DFT results

formula & space group & system & theory & remark & result & experiment \\
\hline
CuP2 & P21/c & - & optB88-vdW & - & calculated band gap 0.87 eV & band gap 1.51 eV (optical absorption edge at room temperature) \\
W5Al & P4/mmm & at the lattice parameters of Cr5Al & PET-OMat-S (machine-learned potential) & - & lowest optical phonon at the zone centre (negative if imaginary) 118.1 cm⁻¹ & - \\
elpasolite Cs2KInF6 & Fm-3m & - & DFT-r2SCAN & - & electron effective mass 0.56 electron masses & - \\
Ca2NdNbO6 & Pc & - & DFT-HSE06 & 4f levels left out & calculated band gap 5.34 eV & - \\
Cu2InAlSe2S2 & C2 & - & DFT-r2SCAN & - & elastic constant (C44) 39.1 GPa; elastic constant (C55) 17.9 GPa; elastic constant (C66) 40.5 GPa; elastic constant (C15) 1.2 GPa; elastic constant (C25) 0.1 GPa; elastic constant (C35) -0.2 GPa & - \\
Ba3Y4Te8 & C2/m & - & r2SCAN+rVV10 & - & electrons per atom (filled shells, Ba 5p) 6.0; band centre from the Fermi level (filled shells, Ba 5p) -14.23 eV; electrons per atom (filled shells, Y 4d) 1.9; electrons per atom (filled shells, Te 5s) 1.8; band centre from the Fermi level (filled shells, Te 5s) -11.79 eV; electrons per atom (filled shells, Te 5p) 4.9 & - \\
KLiTe & P4/nmm & conduction-band electrons & HSE06 with spin–orbit coupling & - & highest power factor over relaxation time (with a coefficient of at least 100 microvolt per K, 600 K) 5.7 ×10¹⁰ W/(m K² s); highest power factor over relaxation time (with a coefficient of at least 100 microvolt per K, 900 K) 12 ×10¹⁰ W/(m K² s) & - \\
C13H12Cl3N3Zn & P-1 & - & r2SCAN+rVV10 & - & distance to the next valence band 0.15 eV & - \\
C5H3Ag2N2O5V & P-1 & - & r2SCAN+rVV10 & - & hole mass (at 34° from the normal to the bc plane) 15 m_e; hole mass (at 22° from [110]) 30 m_e & - \\
Mg3Nb2O8 & I41/a & - & DFT-HSE06 & - & volume 11.3 Å³ per atom & - \\
CsNaPbF6 & P312 & - & SevenNet-l3i5 (machine-learned potential) & - & lowest optical phonon at the zone centre (negative if imaginary) 49.89 cm⁻¹ & - \\
ScSeF & C2/m & - & HSE06+D3(BJ) & - & volume 17.3 Å³ per atom & - \\
beta-LaNi5H7 & - & - & DFT-r2SCAN & the magnetic order is undecided & largest atomic moment 0.36 μB; magnetisation 0.00 T; size of the spin polarisation at Fermi level 0.00 %; lead of parallel spins over the best other order -3 meV per magnetic atom & - \\
Pt2CrAl & P4/mmm & - & DFT-r2SCAN & - & largest spin moment within a sphere 3.42 μB & - \\
1L GaTe in contact with Ti(0001) & - & - & r2SCAN+rVV10 with HSE06 band edges & this method failed a lab check: a barrier's change between two contacts, against spectra & electron barrier 0.669 eV; hole barrier 1.45 eV & - \\
CaTiTeO6 & P-31c & temperature: 600 K & DFT-r2SCAN & - & lattice thermal conductivity (a) 4.2 W/(m K); lattice thermal conductivity (b) 4.2 W/(m K); lattice thermal conductivity (c) 2.2 W/(m K) & - \\
Hg3STe2 & Imm2 & - & DFT-PBEsol & - & shear modulus (Hill average) 14.38 GPa; Young's modulus (Hill average) 39.11 GPa; Poisson's ratio (Hill average) 0.360; longitudinal speed of sound in a polycrystal 2.885 km/s; transverse speed of sound in a polycrystal 1.350 km/s; elastic Debye temperature 143.8 K & - \\
La3NiZn & C2/m & - & DFT-r2SCAN & - & shear modulus 11.1 GPa; Young's modulus 30.8 GPa; Poisson ratio 0.39; density 6.90 g/cm³; hydrostatic bulk modulus 44.9 GPa; universal anisotropy index 2.2 & - \\
InAl2BiSb2 & Imm2 & - & r2SCAN+rVV10 & - & volume 31.8 Å³ per atom & - \\
AgCu3F6 & C2/m & - & DFT-r2SCAN & - & vibrational free energy (50 K) 38 meV/atom; vibrational free energy (100 K) 35 meV/atom; vibrational free energy (200 K) 17 meV/atom; vibrational free energy (298 K) -10 meV/atom; vibrational free energy (600 K) -136 meV/atom; vibrational free energy (1000 K) -361 meV/atom & - \\
Ca3Au2Zn2P4 & P-3m1 & - & DFT-HSE06 & - & calculated band gap 0.00 eV & - \\
Ti3NiIr2In2Ga & Amm2 & - & DFT-r2SCAN & - & electrons per atom (filled shells, Ti 3d) 2.8; band centre from the Fermi level (filled shells, Ti 3d) -2.27 eV; electrons per atom (filled shells, Ni 3d) 8.9; band centre from the Fermi level (filled shells, Ni 3d) -2.14 eV; electrons per atom (filled shells, Ir 5d) 8.0; band centre from the Fermi level (filled shells, Ir 5d) -3.33 eV & - \\
CsCl-type KH & Pm-3m & +1.2% biaxial strain in the (001) plane & PBE0 & - & lowest optical phonon at the zone centre (negative if imaginary) 367.9 cm⁻¹ & - \\
Sr2DyTaO6 & P21/c & - & r2SCAN+rVV10 & - & lowest optical vibration 83 cm⁻¹; highest vibration at Γ, with the longitudinal shift 810 cm⁻¹; total width of the hyperbolic ranges 198 cm⁻¹; lowest polar vibration 90 cm⁻¹ & - \\